{"compound": "orthorhombic AgCaO2(201) surface", "space_group": "Cmme", "system": "terminated by O over Ca2Ag2O2", "method": "r2SCAN", "E_vac − EF [eV]": 4.09}
{"compound": "monoclinic ordered Rb1.5K0.5ThTe3", "space_group": "C2/m", "method": "r2SCAN+rVV10", "computed min. direct gap [eV]": 1.52, "computed band gap with SOC [eV]": 1.36}
{"compound": "monoclinic ordered VSe1.25S0.75", "space_group": "Cm", "method": "rev-vdW-DF2", "remark": "doubtful: it includes the strain energy of another functional's geometry", "formation energy per atom [eV per atom]": -0.82}
{"compound": "rhombohedral B2InO6Sc", "space_group": "R-3", "method": "r2SCAN", "F_vib(50 K) [meV/atom]": 99, "F_vib(100 K) [meV/atom]": 98, "F_vib(200 K) [meV/atom]": 92, "F_vib(298 K) [meV/atom]": 80, "F_vib(600 K) [meV/atom]": 14, "F_vib(1000 K) [meV/atom]": -125}
{"compound": "tetragonal H4Na2Pd", "space_group": "I4/mmm", "method": "HSE06", "computed min. direct gap [eV]": 3.47, "computed band gap with SOC [eV]": 3.44}
{"compound": "monoclinic Cl4CsIn2Tl", "space_group": "P2/m", "method": "MN15-L", "remark": "doubtful", "hole effective mass mh* harmonically averaged over directions [mₑ]": 1.498}
{"compound": "rhombohedral Mn4S8Y", "space_group": "R-3m", "method": "r2SCAN", "electronic density of states at the Fermi level N(EF) [per eV per atom]": 0.46}
{"compound": "trigonal Ac3Co2NaO9", "space_group": "P321", "method": "r2SCAN+U", "AFM ordering temperature (TN) [K]": 20, "mean-field ordering temperature [K]": 35, "TCW [K]": 29, "magnon bandwidth [meV]": 36, "maximum magnon propagation speed [km/s]": 1.7, "min. magnon speed [km/s]": 1.4}
{"compound": "triclinic B4Mo3O12Sr", "space_group": "P1", "method": "r2SCAN+U", "constant-volume specific heat capacity at 298 K [J g⁻¹ K⁻¹]": 0.519}
{"compound": "tetragonal Al3P2Sb", "space_group": "I-4m2", "method": "QSGW", "computed direct gap Eg,dir [eV]": 2.233}
{"compound": "orthorhombic Ca3O7Sn2", "space_group": "Cmc2_1", "method": "HSE06", "mean atomic volume [Å³/atom]": 13.0}
{"compound": "monoclinic N5Ti6", "space_group": "C2/m", "method": "r2SCAN", "average partial charge on titanium by Bader partitioning [e]": 1.57, "average partial charge on nitrogen by Bader partitioning [e]": -1.88}
{"compound": "tetragonal BaIrNiSi2(100) surface", "space_group": "I-4m2", "system": "4.0 Å slab", "method": "r2SCAN+rVV10", "E_vac − EF [eV]": 4.33}
{"compound": "trigonal Br6CaCsTm", "space_group": "P312", "method": "r2SCAN+rVV10 shifted to the HSE06 gap", "refractive index n (λ → ∞)": 1.69, "optical dielectric constant": 2.85, "index of refraction n for 589 nm light": 1.72, "optical birefringence (λ → ∞)": 0.003, "birefringence at 589 nm": 0.004, "Abbe number Vd": 34}
{"compound": "Ag2MgSiS4", "space_group": "I-4", "system": "electrons", "method": "r2SCAN with spin–orbit coupling", "S at carrier concentration 1e+18 cm⁻³ and T = 300 K [uV/K]": -319, "S at carrier concentration 1e+19 cm⁻³ and T = 300 K [uV/K]": -140, "S at carrier concentration 1e+20 cm⁻³ and T = 300 K [uV/K]": -38}
{"compound": "trigonal C6CrMoSi4", "space_group": "P3m1", "method": "HSE12s", "computed E_gap [eV]": 0.00}
{"compound": "hexagonal BaO9Si4", "space_group": "P-6c2", "system": "Ba self-interstitial, at the defect's most favorable μ limit", "method": "r2SCAN with HSE06 band edges", "remark": "further charges may be stable", "formation energy in the +2 charge state with the Fermi level at the valence band maximum [eV]": -4.48}
{"compound": "YPd4In6", "space_group": "I-42m", "method": "r2SCAN", "5p-projected electron count per In site in the occupied bands": 2.0, "DOS-weighted average of E − EF over occupied In 5p states [eV]": -2.78}
{"compound": "orthoferrite samarium ferrite", "method": "r2SCAN+U", "B/G ratio": 2.17, "longitudinal speed of sound [km/s]": 6.52, "S-wave velocity VS [km/s]": 3.49, "average speed of sound [km/s]": 3.90, "Debye characteristic temperature [K]": 511, "minimum lattice thermal conductivity [W/mK]": 1.5}
{"compound": "NbCoSi", "space_group": "F-43m", "system": "Ni substituting for Co, 1 in 16", "method": "r2SCAN", "remark": "doubtful: the moment doesn't fit the electron count, so bands are partly filled on this k-mesh", "total magnetization of the cell [Bohr magnetons]": 0.555, "maximum site-projected spin moment [Bohr magnetons]": 0.063}
{"compound": "zinc gallium oxide spinel", "system": "ε_[111] = -1.5%, uniaxial", "method": "r2SCAN+D3(BJ)-ATM", "lowest q = 0 optical phonon frequency ν_opt (minus sign if imaginary) [cm-1]": 131.9, "average electronic part of the relative permittivity": 3.824, "zero-frequency electronic refractive index (directional average)": 1.955, "birefringence Δn (ne − no)": -0.014, "experiment": "unstrained ZnGa2O4 (Fd-3m): electronic permittivity = 3.78 (single crystal, infrared ellipsometry); unstrained ZnGa2O4 (spinel, Fd-3m): refractive index = 2.074 (single crystal, at 300 nm, ellipsometry)"}
{"compound": "BaYCuSe3", "space_group": "Cmcm", "system": "electrons", "method": "r2SCAN with spin–orbit coupling", "maximum power factor divided by relaxation time at 300 K [×10¹⁰ W/(m K² s)]": 3.7, "maximum power factor divided by relaxation time at 600 K [×10¹⁰ W/(m K² s)]": 10, "maximum power factor divided by relaxation time at 900 K [×10¹⁰ W/(m K² s)]": 18}
{"compound": "orthorhombic ordered MgS0.25Te0.75", "space_group": "Pmm2", "method": "PBEsol", "average electronic part of the relative permittivity": 5.401, "zero-frequency electronic refractive index (directional average)": 2.324}
{"compound": "orthorhombic CaCo6Ge6", "space_group": "Immm", "method": "r2SCAN", "Ca 3d PDOS at EF (states/eV/Ca atom)": 0.17, "Co 3d PDOS at EF (states/eV/Co atom)": 0.67, "Ge 4s PDOS at EF (states/eV/Ge atom)": 0.023, "Ge 4p PDOS at EF (states/eV/Ge atom)": 0.16}
{"compound": "orthorhombic FeInMgO4", "space_group": "Imma", "method": "r2SCAN+U", "remark": "without LO-TO splitting", "top zone-centre optical mode [cm-1]": 679}
{"compound": "Ti2Nb3Ge3", "space_group": "Cmcm", "method": "r2SCAN", "3d-projected electron count per Ti site in the occupied bands": 3.0, "DOS-weighted average of E − EF over occupied Ti 3d states [eV]": -1.74, "4d-projected electron count per Nb site in the occupied bands": 4.3, "DOS-weighted average of E − EF over occupied Nb 4d states [eV]": -2.17, "4s-projected electron count per Ge site in the occupied bands": 1.3, "DOS-weighted average of E − EF over occupied Ge 4s states [eV]": -9.35}
{"compound": "rhombohedral Bi2KO6Sb", "space_group": "R3", "method": "r2SCAN", "⟨V_Bader⟩(K) [Å³]": 17.6, "⟨V_Bader⟩(Bi) [Å³]": 19.6, "⟨V_Bader⟩(Sb) [Å³]": 9.6, "⟨V_Bader⟩(O) [Å³]": 15.2}
{"compound": "Ca3YNP2", "space_group": "Immm", "method": "MACE-MPA-0+D3(BJ) (machine-learned potential)", "bulk modulus B0 [GPa]": 70}
{"compound": "monoclinic Cu5NiRh", "space_group": "Cm", "method": "PET-OMat-S (machine-learned potential)", "lowest q = 0 optical phonon frequency ν_opt (minus sign if imaginary) [cm-1]": 94.41}
{"compound": "trigonal O8RbS2Sc", "space_group": "P-3m1", "method": "LDA", "static εr": 7.3}
{"compound": "tetragonal ordered CdTe0.5S0.5", "space_group": "I-42d", "method": "HSE06 with spin–orbit coupling", "ratio of electrical conductivity to relaxation time at 900 K without doping [×10¹⁸ per Ω m s]": 0.00036}
{"compound": "cubic MnZn6", "space_group": "Fm-3m", "method": "r2SCAN", "elastic stiffness C11 [GPa]": 120, "elastic stiffness C12 [GPa]": 64.2, "elastic stiffness C44 [GPa]": 65.8}